Compound; Space group; Functional; Remark; Result; observed
proustite Ag3AsS3; -; the RPA on formation and cohesion (on r²SCAN's orbitals); from grey As; formation energy in the random phase approximation -0.15 eV/atom; formation enthalpy = -111.3 kJ/mol (powder, 298 K, high-temperature reaction calorimetry)
Ru2TaTi; Fm-3m; the RPA on formation and cohesion (on r²SCAN's orbitals); from hcp Ti; formation energy in the random phase approximation -0.543 eV/atom; -
Hf2Pd3Zn; P-3m1; the RPA on formation and cohesion (on r²SCAN's orbitals); -; "formation energy in the random phase approximation -0.65 eV/atom; RPA atomization energy per atom 4.74 eV/atom"; -
MgMoN2; P63/mmc; the RPA on formation and cohesion (on r²SCAN's orbitals); -; "formation energy in the random phase approximation -0.96 eV/atom; RPA atomization energy per atom 5.27 eV/atom"; -
CS3Sc4; C2/m; the RPA on formation and cohesion (on r²SCAN's orbitals); -; "formation energy in the random phase approximation -1.83 eV/atom; RPA atomization energy per atom 5.72 eV/atom"; -
Mg2PtY; Cmcm; the RPA on formation and cohesion (on r²SCAN's orbitals); -; "formation energy in the random phase approximation -0.69 eV/atom; RPA atomization energy per atom 3.84 eV/atom"; -
FeTi; Pm-3m; the RPA on formation and cohesion (on r²SCAN's orbitals); from hcp Ti; formation energy in the random phase approximation -0.36 eV/atom; formation enthalpy = -45 kJ/mol (at 298 K, by solution calorimetry)
BaSr2MgO4; Cmmm; the RPA on formation and cohesion (on r²SCAN's orbitals); -; "formation energy in the random phase approximation -2.78 eV/atom; RPA atomization energy per atom 4.79 eV/atom"; -
Ba2O3Sr; P-3m1; the RPA on formation and cohesion (on r²SCAN's orbitals); -; "formation energy in the random phase approximation -2.86 eV/atom; RPA atomization energy per atom 4.94 eV/atom"; -